Calculated properties

MgO in Fm-3m by GGA-PBE (remark: without LO-TO splitting) → highest-frequency Γ mode without LO–TO splitting 374 cm-1 [lab value: highest zone-centre phonon = 396 cm⁻¹ (rocksalt, single crystal, 300 K, infrared spectroscopic ellipsometry)]
BeB2Se4 in I-4 by r²SCAN (remark: without LO-TO splitting) → highest-frequency Γ mode without LO–TO splitting 640 cm-1